Simulation summary

C8H15N5O8 in P-1, #2 | r2SCAN+rVV10 | mean Bader charge on carbon atoms: 1.31 e | mean Bader charge on hydrogen atoms: 0.40 e | mean Bader charge on oxygen atoms: -1.25 e | mean Bader charge on nitrogen atoms: -1.29 e
Au1 La1 P2 Zn1 in P3m1, #156 | r2SCAN | distance to the convex hull: 36 meV/atom | crystal binding energy relative to isolated atoms: 3.97 eV/atom | mass per unit volume: 7.38 g/cm3 | DFT+SOC formation energy: -0.860 eV/atom
Al5 As4 Bi4 Ga3 in R3m, #160 | r2SCAN | mean atomic volume: 27.3 Å³/atom
Ba2 Nb1 O6 Tl1 in Fm-3m, #225 | HSE06 | lowest zone-center optical phonon frequency (negative if imaginary): -87.54 1/cm
Ag1 P15 in P-1, #2, (1-10) surface, top layer P, then 2 P, 2 P, P and P | r2SCAN+rVV10 | surface energy σ: 0.24 J m⁻²
B3 Mo1 Ta1 in Cmcm, #63 | r2SCAN | K0: 317 GPa
Ga1 Nb1 Ni6 in P-6m2, #187 | r2SCAN | R(450 nm): 60 % | R(550 nm): 61 % | R(633 nm): 63 % | R(650 nm): 64 %
LaOS in Cmce, C on O's site | r2SCAN with HSE06 band edges (remark: further charges may be stable) | unpaired-spin count for q = 0: 2 | unpaired-spin count for q = -1: 1 | unpaired-spin count for q = -2: 0.00
Cu3 O11 V2 in C2/m, #12, (100) surface, top layer 2 O, then 4 Cu, from the bulk band edges | HSE06 | surface ionization potential (IP): 6.57 eV
antifluorite potassium hexachlororhenate in Fm-3m, #225, uniaxial [001] strain of -1.5% | PBEsol (remark: not the ground state) | mean atomic volume: 25.8 Å³/atom [measured: unstrained K2ReCl6 (Fm-3m): volume 26.64 Å³/atom (diffraction)]
C18H30N4S2 in P-1, #2 | r2SCAN+rVV10 | electron DOS effective mass: 3.0 m_0 | 300 K effective density of conduction-band states NC: 1.3e+20 cm⁻³ | energy difference between the first and second conduction bands: 0.20 eV | hole effective mass: 4.5 m_0 | hole density-of-states effective mass: 7.3 m_0 | effective density of states in the valence band at 300 K: 5e+20 cm⁻³
Ag6 Cs1 Rb1 Se4 in Cm, #8 | HSE06 | calculated Eg^dir: 0.936 eV
K1 Mn2 O4 in P-1, #2 | r2SCAN+U | net magnetic moment μ: 0.00 μB per atom
WO3 (tungsten(VI) oxide) in Im-3, #204 | r2SCAN | average electron effective mass: 0.30 m_0 [measured: WO3 (P21/c): electron mass 0.9 m_e (298 K, approximate value)]
BaCaAs2 in P-6m2, holes | r2SCAN+SOC (remark: The undoped crystal's own electrons and holes change the coefficient by 10 μV/K or more up to 10¹⁸ per cm³ at 300 K, up to 10¹⁹ at 600 K and up to 10²⁰ at 900 K, and the second set's often at heavier doping and lower temperature too. Those values, of which some even have their sign reversed, hang on the gap, and on giving electrons and holes the same relaxation time. r2SCAN usually makes a gap too narrow. HSE06 gives these bands a gap of 0.44 eV) | (S²σ/τ)_max at T = 300 K subject to abs(S) ≥ 100 μV/K: 3.4 ×10¹⁰ W/(m K² s) | (S²σ/τ)_max at T = 600 K subject to abs(S) ≥ 100 μV/K: 14 ×10¹⁰ W/(m K² s)
amorphous Sb34Ge5Se56S5 | r2SCAN+rVV10 (remark: a learned potential made the glass) | high-frequency dielectric constant ε∞: 9.35 | static dielectric constant (electronic + ionic): 24.3